| Formula | Symmetry | System | Theory | Result | lab value |
|---|---|---|---|---|---|
| HfCoPt2 | I4/mmm, No. 139 | - | r²SCAN | electrons per atom (filled shells, Hf 5d) 3.1; band centre from the Fermi level (filled shells, Hf 5d) -3.37 eV; electrons per atom (filled shells, Co 3d) 7.7; band centre from the Fermi level (filled shells, Co 3d) -2.50 eV; electrons per atom (filled shells, Pt 5d) 8.9; band centre from the Fermi level (filled shells, Pt 5d) -3.97 eV | - |
| Sc2GaC | P63/mmc, No. 194 | - | r²SCAN | permittivity at 633 nm (ε1) -1.4; permittivity at 633 nm (ε2) 13 | - |
| iron orthovanadate-II (011) | - | 3 O termination above O, from the bulk band edges | HSE06 | surface ionization energy 9.06 eV | - |
| SbO2F | C2/c, No. 15 | - | r²SCAN | field gradient Vzz (Sb) 37.0 ×10²¹ V/m²; field gradient's asymmetry (Sb) 0.05; quadrupole coupling size (Sb) 486 MHz; highest NQR line (Sb) 146 MHz; field gradient Vzz (O) 14.5 ×10²¹ V/m²; field gradient's asymmetry (O) 0.56 | - |
| Ruddlesden–Popper Li2SrNb2O7 | I4/mmm, No. 139 | -0.5% equibiaxial strain in (001) | HSE06 | lattice constant a 3.917 Å; lattice constant c 18.28 Å; density 4.728 g/cm³; mean distance to the nearest neighbour 2.020 Å; shortest distance from Li to its first shell of neighbours 2.051 Å; longest distance from Li to its first shell of neighbours 2.051 Å | unstrained Li2SrNb2O7 (I4/mmm): a = 3.958, c = 18.011 Å (diffraction) |
| Sr3Ce2PaN6 | C2/m, No. 12 | - | r²SCAN | volume 17.2 Å³ per atom | - |
| HfCo4Au | F-43m, No. 216 | - | r²SCAN | states at the Fermi level per eV per atom of its element (Hf 5d) 0.68; states at the Fermi level per eV per atom of its element (Co 3d) 1.16; states at the Fermi level per eV per atom of its element (Au 5d) 0.13 | - |
| Cs3RbCr2Br9 | P-3m1, No. 164 | - | r2SCAN+U+rVV10 shifted to the HSE06 gap | calculated onset above band gap 0.02 eV; onset of direct absorption at 10 per μm 0.60 eV; direct absorption at 589 nm 4.0 per μm; efficiency of an ideal solar cell 0.5 μm thick by direct absorption 11.5 % | - |
| GaAlN2 | Pmc21 | C on N's site, site 2a at 0 0.17 0.39, in the growth that favours it most | r2SCAN with HSE06 band edges | formation energy with Fermi level at valence band top (charge 0) 3.17 eV; formation energy with Fermi level at valence band top (charge -1) 4.66 eV | - |
| CaNiSn2 | P21/m | - | r²SCAN | states at the Fermi level 0.42 per eV per atom | - |
| Sr2Cu4GaSi3 | P-4m2, No. 115 | - | r²SCAN | volume 17.5 Å³ per atom | - |
| Cs2Tl3NpO6 | C2/m, No. 12 | - | r²SCAN | mean Bader charge (Cs) 0.84 e; mean Bader charge (Tl) 0.68 e; mean Bader charge (Np) 2.86 e; mean Bader charge (O) -1.09 e | - |